Simulation summary

CuKCsBrCl6 (space group P4/nmm) by r2SCAN -> conduction-band effective mass 0.38 mₑ
HfAg3NaTe4 (space group P-43m), [001] axis strained uniaxially by +1.6% by LDA -> conduction-band effective mass 0.41 mₑ
AgNaF6 (space group R-3) by r2SCAN -> conduction-band effective mass 22.00 mₑ
Nb3SI3Br4 (space group P3m1) by r2SCAN+rVV10 -> conduction-band effective mass 2.50 mₑ
RuK4H6 (space group R-3c) by r2SCAN -> conduction-band effective mass 0.57 mₑ
C15H30O4 (space group P1) by r2SCAN+rVV10 -> conduction-band effective mass 1.30 mₑ
ZnCPN (space group Fdd2) by PBEsol -> conduction-band effective mass 0.81 mₑ
C11H15Cl6NO3 (space group P2_1) by r2SCAN+rVV10 -> conduction-band effective mass 2.80 mₑ
CsTiGeI6 (space group C2) by r2SCAN+U+rVV10 -> conduction-band effective mass 8.00 mₑ
cubic SrTiO3 (space group Pm-3m) by HSE06 -> conduction-band effective mass 0.57 mₑ [expt.: electron mass = 1.8 mₑ (roughly, a density-of-states mass, at light doping, below 9 K, from the electronic specific heat, on Nb-doped single crystals)]
PdEu2RaO5 (space group P4/mbm) by r2SCAN -> conduction-band effective mass 12.00 mₑ
Ga2Ca2Se2S3 (space group P-3m1) by r2SCAN+rVV10 -> conduction-band effective mass 0.19 mₑ